Calculated properties

With r2SCAN meta-GGA, we obtain for Mg6Ir2Au in P-3m1 (remark: metallic, and in good metals electrons carry most of the heat) an electronic heat conductivity λ_e at room temperature by the Wiedemann–Franz–Lorenz law of 41 W m⁻¹ K⁻¹, a ratio of bulk modulus to shear modulus of 3.13, a longitudinal sound velocity of 4.00 km s⁻¹, a transverse sound velocity of 1.89 km s⁻¹, a v_m of 2.13 km s⁻¹, a Debye temp. of 247 K and a lower limit of lattice thermal conductivity of 0.66 W m⁻¹ K⁻¹. Calculations on BaO in P42/mmc with r2SCAN meta-GGA yield a formation enthalpy of -2.42 eV atom⁻¹. As measured, BaO (Fm-3m) has a formation enthalpy of -553.5 kJ/mol. Calculations on PuMnBa₂Se₅ in No. 36 with r2SCAN+rVV10 yield a magnitude of m_s(Mn) with SOC of 4.11 μ_B, a magnitude of m_s(Pu) with SOC of 4.18 μ_B and a net μ_spin (SOC) of 8.86 μB per formula unit. With r2SCAN meta-GGA, we obtain for Ag2MgTiS4 in I-4 a vibrational frequency with the highest IR intensity of 407 cm-1, a highest infrared intensity among the vibrational modes of 1597 km/mol, a combined IR intensity of all vibrational modes of 3294 km/mol and a highest polar longitudinal optical phonon frequency of 450 cm-1. With r2SCAN meta-GGA, we obtain for Ir₂YO₆ in No. 162 a cohesive energy E_c including the spin-orbit interaction of 5.46 eV atom⁻¹. With HSE06 hybrid DFT, we obtain for SnZnMgO₄ in No. 91 a calculated band-gap energy of 4.00 eV. With r2SCAN+rVV10, we obtain for Cs3AcNp2Te6 in C2/m a magnetic moment of 0.67 μB/atom. With r2SCAN meta-GGA, we obtain for Al₁₂Pt₇Sc₂ in No. 174 a closest Pt–Al contact distance of 2.51 Å and a closest Sc–Pt contact distance of 2.99 Å. With r2SCAN meta-GGA, we obtain for Sr6V9O2S22 in P-1 a stiffness coefficient c11 of 109 GPa, a stiffness coefficient c12 of 23.7 GPa, a stiffness coefficient c13 of 35.2 GPa, a stiffness coefficient c22 of 80.1 GPa, a stiffness coefficient c23 of 29.2 GPa and a stiffness coefficient c33 of 103 GPa. Calculations on Cd substituting for In (Cd_In) in In₃Ti₅ in No. 193 (substituted fraction x = 1/12) with HSE06 hybrid DFT (remark: doubtful: it includes the strain energy of another functional's geometry) yield a substitutional energy of 1.05 eV. Calculations on the interface of In₀.₄₃₇₅Al₀.₅₆₂₅As₀.₉₃₇₅P₀.₀₆₂₅ with In₀.₂₅Al₀.₅₆₂₅Ga₀.₁₈₇₅As on a (001) InP substrate with HSE06+SOC yield a conduction band offset of the second layer with respect to the first layer of 0.002 eV, a valence band offset of the first layer with respect to the second layer of -0.091 eV, a calculated band gap of the first layer of 1.575 eV and a calculated band gap of the second layer of 1.487 eV. Calculations on PbCa₂I₆ in No. 166 with r2SCAN+rVV10 shifted to the HSE06 gap yield a long-wavelength refractive index of 2.13, an electronic contribution to the dielectric constant of 4.56, a refractive index at 589 nm of 2.24, a Δn(λ → ∞) of 0.022, a birefringence at a wavelength of 589 nm of 0.031 and an Abbe number (ν_d) of 14. Calculations on Ga₅NiCa in No. 123 with r2SCAN meta-GGA yield a Ca 3d PDOS at E_F (states/eV/Ca atom) of 0.24, a Ni 3d PDOS at E_F (states/eV/Ni atom) of 0.33, a Ga 4s PDOS at E_F (states/eV/Ga atom) of 0.062 and a Ga 4p PDOS at E_F (states/eV/Ga atom) of 0.21. Calculations on HgTh₂ in No. 140 with r2SCAN meta-GGA yield a N(E_F) of 1.05 per eV per atom. With evGW0@r2SCAN, we obtain for Zn5SeTe4 in I-4 (on the lattice of Zn5STe4) a calculated band-gap energy of 2.64 eV. With HSE06+SOC, we obtain for holes in the valence band of bismuth triborate (BiB₃O₆) in No. 29 a Seebeck coefficient α for a doping density of 1e+18/cm³ at room temperature of 686 μV/K, a Seebeck coefficient α for a doping density of 1e+19/cm³ at room temperature of 488 μV/K, a Seebeck coefficient α for a doping density of 1e+20/cm³ at room temperature of 292 μV/K and a Seebeck coefficient α for a doping density of 1e+21/cm³ at room temperature of 116 μV/K. Calculations on InBa₅Ge₂ in No. 140 with r2SCAN meta-GGA (remark: metallic, and in good metals electrons carry most of the heat) yield a ratio of bulk modulus to shear modulus of 1.68, a longitudinal sound velocity of 2.92 km s⁻¹, a transverse sound velocity of 1.68 km s⁻¹, a v_m of 1.87 km s⁻¹, a Debye temp. of 161 K and a lower limit of lattice thermal conductivity of 0.29 W m⁻¹ K⁻¹. Calculations on MnV₆Si in No. 200 with r2SCAN meta-GGA yield a shear modulus of 106 GPa, a modulus of elasticity of 264 GPa, a Poisson's ratio of 0.25, a crystallographic density D_x of 6.29 g/cm3, a hydrostatic bulk modulus of 172 GPa and a universal elastic anisotropy index of 0.03. With r2SCAN meta-GGA, we obtain for HgCd₂Mg₂S₅ in No. 44 a lowest zone-center optical phonon frequency (negative if imaginary) of 29.11 cm-1, a direction-averaged optical dielectric constant of 5.087 and an orientationally averaged refractive index in the long-wavelength limit of 2.255. Calculations on a (211)-oriented Ta₃TiN₄ surface in No. 221 (TiTaN₂ termination above Ta₂N₂) with r2SCAN meta-GGA yield a work function of 4.18 eV. Calculations on Ta₄AgSe₆S₂ in No. 12 with r2SCAN+rVV10 yield an Ag 4d PDOS at E_F (states/eV/Ag atom) of 0.053, a Ta 5d PDOS at E_F (states/eV/Ta atom) of 0.80, a Se 4p PDOS at E_F (states/eV/Se atom) of 0.11 and a S 3p PDOS at E_F (states/eV/S atom) of 0.15. Calculations on B₂NP in No. 156 (-1.5% isotropic strain within the (112̄0) plane) with GFN1-xTB (tight binding) yield a strain-induced change in total energy of 7.566 meV atom⁻¹ and a mean in-plane stress (negative in compression) of -9.252 GPa. Calculations on a film of Pnma Sr₂Si (001) on C2/m As₂Te₃ (100) with r2SCAN+rVV10 with HSE06 band edges yield a valence band offset of the film with respect to the substrate of 0.400 eV and a conduction band offset of the film with respect to the substrate of 0.526 eV. With r2SCAN+SOC, we obtain for thorium diarsenide (ThAs₂) in No. 62 (remark: The undoped crystal's own electrons and holes change the coefficient by 10 μV/K or more up to 10²⁰ per cm³ at 300 K, up to 10²⁰ at 600 K and up to 10²⁰ at 900 K, and the second set's often at heavier doping and lower temperature too. Those values hang on the overlap, and on giving electrons and holes the same relaxation time. r2SCAN can close a real gap. HSE06 gives these bands no gap) an a-axis electrical conductivity per relaxation time σ/τ of the undoped material at room temperature of 16 ×10¹⁸ per Ω m s, an a-axis electrical conductivity per relaxation time σ/τ of the undoped material at 600 K of 19 ×10¹⁸ per Ω m s, an a-axis electrical conductivity per relaxation time σ/τ of the undoped material at 900 K of 23 ×10¹⁸ per Ω m s, an undoped electrical conductivity over relaxation time along the b axis at room temperature of 12 ×10¹⁸ per Ω m s, an undoped electrical conductivity over relaxation time along the b axis at 600 K of 16 ×10¹⁸ per Ω m s and an undoped electrical conductivity over relaxation time along the b axis at 900 K of 23 ×10¹⁸ per Ω m s. With r2SCAN+SOC, we obtain for NiCo₂Ti₆ in No. 69 an orbital moment μ_L of Co for spins parallel to the c axis of 0.038 μ_B, an orbital moment μ_L of Ni for spins parallel to the c axis of 0.022 μ_B and a m_L(Co) with spins along the a direction of 0.038 μ_B. With HSEsol, we obtain for argyrodite-type Ag₇AsS₆ a volume of 20.1 Å^3/atom. When Ag7AsS6 (P213) is measured, the volume is 20.52 Å³/atom (diffraction). Calculations on RbSbCl6 in C2/c with r2SCAN+rVV10 yield an energy above the hull (EAH) of 0.0 meV atom⁻¹, an energy of cohesion of 2.80 eV atom⁻¹, a crystallographic density D_x of 3.19 g/cm3 and a formation enthalpy with spin-orbit coupling of -1.361 eV atom⁻¹. With r2SCAN and r2SCAN+rVV10, we obtain for Ga₂ZnTe₂Se₂ in No. 1 (remark: signs depend on the cell's orientation) a Pockels coefficient r62 of -0.38 pm/V, a Pockels coefficient r21 of -0.37 pm/V, a Pockels coefficient r53 of 0.33 pm/V, a Pockels coefficient r12 of -0.15 pm/V, a Pockels coefficient r61 of -0.09 pm/V and a Pockels coefficient r31 of -0.01 pm/V. Calculations on Zn₂SrK₂Se₃S in No. 1 (P1 ordering, 44% unlike pairs) with DFT (PBEsol) (remark: doubtful: it relaxed to a cell whose proportions differ from the given one's by over 8%) yield a formation enthalpy of -1.18 eV atom⁻¹. Calculations on CuGe₃Se₄ in No. 166 with r2SCAN+rVV10 yield a formation enthalpy of -0.18 eV atom⁻¹. Measurements on CuGe3Se4 (phase not stated) find a formation enthalpy of -246 kJ/mol (298 K, EMF). With HSE06 hybrid DFT, we obtain for Ag₂GeS₃ in No. 36 (+1.6% isotropic strain within the (100) plane) an a of 11.73 Å, a unit cell dimension b of 7.170 Å, a unit-cell edge length c of 6.542 Å, a crystallographic density D_x of 4.642 g/cm3, a mean nearest-neighbour distance of 2.318 Å and a shortest Ge–neighbor distance in the first coordination shell of 2.173 Å. As measured, Ag2GeS3 (Cmc21) has a = 11.788, b = 7.075, c = 6.343 Å (300 K, synchrotron powder XRD, on the paper's own axes). As measured, unstrained Ag2GeS3 (orthorhombic, Cmc21) has a density of 4.82 g/cm³ (experimental). With r2SCAN meta-GGA, we obtain for La4N2S in C2/m an imaginary part of the interband dielectric function at 3 eV of 4.8 and an imaginary part of the interband dielectric function at 5 eV of 7.8.